DFT results

Formula	Symmetry	Theory	Result	measured
CuGaTm	Imm2	DFT (r2SCAN)	shear modulus 58 GPa; Young's modulus 145 GPa	-
GaIn2MnTi4	Pmmm	DFT (r2SCAN)	shear modulus 39 GPa; Young's modulus 104 GPa	-
Ga5As3Te3	Pmm2	r2SCAN+rVV10	shear modulus 32.8 GPa; Young's modulus 81.3 GPa; Poisson ratio 0.24; density 5.53 g/cm³; hydrostatic bulk modulus 52.4 GPa; universal anisotropy index 0.67	-
HMnO3P	P2_1/c	r2SCAN+U	shear modulus 27.1 GPa; Young's modulus 70.8 GPa; Poisson ratio 0.30; density 3.15 g/cm³; hydrostatic bulk modulus 59.9 GPa; universal anisotropy index 0.29	-
Cd(C2H6OS)2(SCN)2	P-1	r2SCAN+rVV10	shear modulus 6.8 GPa; Young's modulus 17.8 GPa; Poisson ratio 0.31; density 1.98 g/cm³; hydrostatic bulk modulus 14.2 GPa; universal anisotropy index 2.2	-
orthorhombic copper zinc silicon selenide	-	DFT (r2SCAN)	shear modulus 31 GPa; Young's modulus 82 GPa	-
I6Li2Th	P-31c	r2SCAN+rVV10	shear modulus 9 GPa; Young's modulus 24 GPa	-
Sr2Ag(BO3)2	C2/m	DFT (r2SCAN)	shear modulus 28.9 GPa; Young's modulus 77.3 GPa; Poisson ratio 0.34; density 4.80 g/cm³; hydrostatic bulk modulus 69.9 GPa; universal anisotropy index 3.0	-
B2Cr5P	I4/mcm	DFT (r2SCAN)	shear modulus 163 GPa; Young's modulus 375 GPa; Poisson ratio 0.15; density 6.45 g/cm³; hydrostatic bulk modulus 179 GPa; universal anisotropy index 0.04	-
Cu2S2TeZr	C2/m	DFT (r2SCAN)	shear modulus 19.9 GPa; Young's modulus 51.7 GPa; Poisson ratio 0.30; density 5.00 g/cm³; hydrostatic bulk modulus 37.8 GPa; universal anisotropy index 0.98	-
GaTiZnZr	I-4m2	DFT (r2SCAN)	shear modulus 58.6 GPa; Young's modulus 150 GPa; Poisson ratio 0.28; density 6.69 g/cm³; hydrostatic bulk modulus 113 GPa; universal anisotropy index 0.99	-
LuRuB2	Pnma	DFT (r2SCAN)	shear modulus 125 GPa; Young's modulus 312 GPa; Poisson ratio 0.25; density 10.4 g/cm³; hydrostatic bulk modulus 205 GPa; universal anisotropy index 0.20	-
Ga5Mn2Y	I4/mmm	DFT (r2SCAN)	shear modulus 60.0 GPa; Young's modulus 145 GPa; Poisson ratio 0.21; density 6.81 g/cm³; hydrostatic bulk modulus 82.6 GPa; universal anisotropy index 0.08	-
HgS2W	R3m	r2SCAN+rVV10	shear modulus 23 GPa; Young's modulus 60 GPa	-
BiO9Ta3	P2_1/m	DFT (r2SCAN)	shear modulus 83 GPa; Young's modulus 202 GPa	-
AlC2Mn2Nb	P6_3/mmc	DFT (r2SCAN)	shear modulus 118 GPa; Young's modulus 292 GPa	-
CoNb2Pd5	P-4m2	DFT (r2SCAN)	shear modulus 85 GPa; Young's modulus 224 GPa	-
AlAuLa	Pnma	DFT (r2SCAN)	shear modulus 23 GPa; Young's modulus 61 GPa	-
CNS2Ti4	P-3m1	DFT (r2SCAN)	shear modulus 133 GPa; Young's modulus 324 GPa; Poisson ratio 0.22; density 4.75 g/cm³; hydrostatic bulk modulus 189 GPa; universal anisotropy index 0.07	-
Ti2Pd2AlSb	I-42d	DFT (r2SCAN)	shear modulus 55.5 GPa; Young's modulus 146 GPa; Poisson ratio 0.32; density 6.78 g/cm³; hydrostatic bulk modulus 131 GPa; universal anisotropy index 0.30	-
YCoC	P42/mmc	DFT (r2SCAN)	shear modulus 67 GPa; Young's modulus 173 GPa	-
ilmenite-type O3SnTi	-	r2SCAN+rVV10	shear modulus 30.0 GPa; Young's modulus 73.3 GPa; Poisson ratio 0.22; density 4.69 g/cm³; hydrostatic bulk modulus 24.7 GPa; universal anisotropy index 6.2	bulk modulus = 23 GPa (synchrotron powder diffraction in a diamond anvil cell to 19 GPa)
CuF6Pb	P-1	r2SCAN+rVV10	shear modulus 23 GPa; Young's modulus 56 GPa	-
Fe3Li2O14P4	P2_1/c	r2SCAN+U	shear modulus 41.1 GPa; Young's modulus 105 GPa; Poisson ratio 0.28; density 3.41 g/cm³; hydrostatic bulk modulus 80.3 GPa; universal anisotropy index 0.83	-